Within HSE06, HfSnO4 [Cmmm] is found to have a calculated maximum bandgap in the neighbourhood of the Fermi energy of 4.095 eV and a calculated ε(lowest unoccupied) − ε(highest occupied) of 4.095 eV.

Within HSE06, a neutral vacancy on the K sublattice (V_K) (14-fold site) in K3Au3As2 [R-3m] (32 atoms per supercell) is found to have a calculated maximum bandgap in the neighbourhood of the Fermi energy of 1.576 eV and a calculated ε(lowest unoccupied) − ε(highest occupied) of 0.000 eV.

KLi6BiO6 [R-3m] was studied in HSE06 (remark: doubtful), where its calculated maximum bandgap in the neighbourhood of the Fermi energy equals 3.203 eV.

A neutral Se vacancy (site 6 of 7) in Cd4Zn4Se7Te [P3m1] (48-atom cell) was studied in r2SCAN+D3(BJ)-ATM, where its calculated maximum bandgap in the neighbourhood of the Fermi energy equals 0.483 eV and its calculated ε(lowest unoccupied) − ε(highest occupied) equals 0.483 eV.

Within DSH, Ga3Al4P7 [R3] is found to have a calculated maximum bandgap in the neighbourhood of the Fermi energy of 2.450 eV and a calculated ε(lowest unoccupied) − ε(highest occupied) of 2.450 eV.

Bi substituting for Se in FrLiHgSe2 [I-4m2] (1 in 10) was studied in HSE06, where its calculated maximum bandgap in the neighbourhood of the Fermi energy equals 1.131 eV, its calculated ε(lowest unoccupied) − ε(highest occupied) equals 1.131 eV, its M_tot per cell equals 1 μB and its maximum site-projected spin moment equals 0.388 μB.

Pt3Pd3S11Cl [C2/m] (middle pair) was studied in HSE06+D3(BJ), where its calculated maximum bandgap in the neighbourhood of the Fermi energy equals 0.760 eV and its calculated ε(lowest unoccupied) − ε(highest occupied) equals 0.000 eV.

Within HSE06, a neutral vacancy on the Se sublattice (V_Se) (site 2 of 3) in Pb7Se6Te [R-3m] (42 atoms per supercell) is found to have a calculated maximum bandgap in the neighbourhood of the Fermi energy of 0.608 eV and a calculated ε(lowest unoccupied) − ε(highest occupied) of 0.608 eV.

A substitutional Mn impurity at the Y site in ScY3O6 [R-3] (x_Mn = 8.33%) was studied in WC, where its calculated maximum bandgap in the neighbourhood of the Fermi energy equals 1.194 eV and its calculated ε(lowest unoccupied) − ε(highest occupied) equals 1.194 eV.

RbB2NbO6 [Pmn21] was studied in HSE06, where its calculated maximum bandgap in the neighbourhood of the Fermi energy equals 4.821 eV and its calculated ε(lowest unoccupied) − ε(highest occupied) equals 4.821 eV.

S substituting for P (site 2 of 3) in Al5P3As2 [Cm] (1 in 15) was studied in GAM, where its calculated maximum bandgap in the neighbourhood of the Fermi energy equals 1.938 eV and its calculated ε(lowest unoccupied) − ε(highest occupied) equals 0.000 eV.

O1-NiO2 [P-3m1] was studied in rev-vdW-DF2, where its calculated maximum bandgap in the neighbourhood of the Fermi energy equals 0.724 eV and its calculated ε(lowest unoccupied) − ε(highest occupied) equals 0.724 eV.

H substituting for O (H_O) (next to 1 Sn and 2 Ti) in Sn2TiO4 [P42/mbc] (substituted fraction x = 1/16) was studied in ωB97X (remark: doubtful), where its calculated maximum bandgap in the neighbourhood of the Fermi energy equals 6.550 eV. Experimentally, Sn2TiO4 (P42/mbc) has an optical gap of 1.5 eV (roughly, the onset of the photovoltage, at an unstated temperature, by surface photovoltage spectroscopy, on a powder).

Within r2SCAN+D3(BJ), Hg substituting for Sb (Hg_Sb) (3-fold site) in stibnite antimony trisulfide (substituted fraction x = 1/16) (remark: doubtful: the moment doesn't fit the electron count, so bands are partly filled on this k-mesh) is found to have a calculated maximum bandgap in the neighbourhood of the Fermi energy of 1.320 eV and a calculated ε(lowest unoccupied) − ε(highest occupied) of 0.000 eV. In experiments on undoped Sb2S3 (stibnite, Pnma), the band gap is 1.72 eV.

Hf substituting for Zr (Hf_Zr) in BaZrO3 (barium zirconate) [R-3c] (substituted fraction x = 1/6) was studied in HSE06, where its calculated maximum bandgap in the neighbourhood of the Fermi energy equals 4.764 eV and its calculated ε(lowest unoccupied) − ε(highest occupied) equals 4.764 eV. In the lab, undoped BaZrO3 (Pm-3m) shows a band gap of 4.97 eV (powder, 295 K, diffuse reflectance).

Within GW (G0W0@r2SCAN), Nb6Mn3O11 [P-3m1] (remark: not the ground state) is found to have a calculated maximum bandgap in the neighbourhood of the Fermi energy of 0.980 eV and a calculated ε(lowest unoccupied) − ε(highest occupied) of 0.980 eV.